With r2SCAN+rVV10, we obtain for Y₃H₂Te₃ (R3̄m) a calculated VBM–CBM gap of 0.0 eV.
Calculations on a free-standing 2D crystal of BiSbSe₃ (C2/m) (1 layer) with PBE+D3(BJ) yield an energy of cleavage of 0.4 J m-2.
Calculations on a free-standing 2D crystal of carbon (R3̄m) (3 layers) with DFT (LDA) yield an energy of cleavage of 0.6 J m-2.
With WC, we obtain for AlB₂P₂As (I4̄m2) an elastic constant C13 of 74.78 GPa, an elastic constant C33 of 248.4 GPa, an elastic constant C44 of 98.98 GPa, a Poisson's ratio νH in the Hill approximation of 0.213, an empirical-model Hv of 13.32 GPa and a polycrystalline longitudinal sound velocity of 8.407 km s⁻¹.
With DFT (r2SCAN), we obtain for Ba₂Ca₂TlBi (P4mm) a density of 5.33 g/cm^3, a decomposition energy (negative if stable) of 6 meV per atom, an atomization energy per atom of 2.83 eV atom⁻¹ and a DOS(EF) of 0.15 per eV per atom.
Calculations on Np₂GeSe (R3̄m) with DFT (r2SCAN) yield a mean atomic volume of 27 Å3/atom.
With hybrid DFT (HSE06), we obtain for alpha-cristobalite germanium dioxide (P4₁2₁2) a calculated VBM–CBM gap of 5.5 eV. In the lab, GeO2 (rutile, P42/mnm) shows a band gap of 4.68 eV (10 K, optical absorption).
Calculations on hexagonal sodium phosphide (0001) (4.4 Å film) with DFT (PBE) yield a surface energy γ of 0.3 J m-2.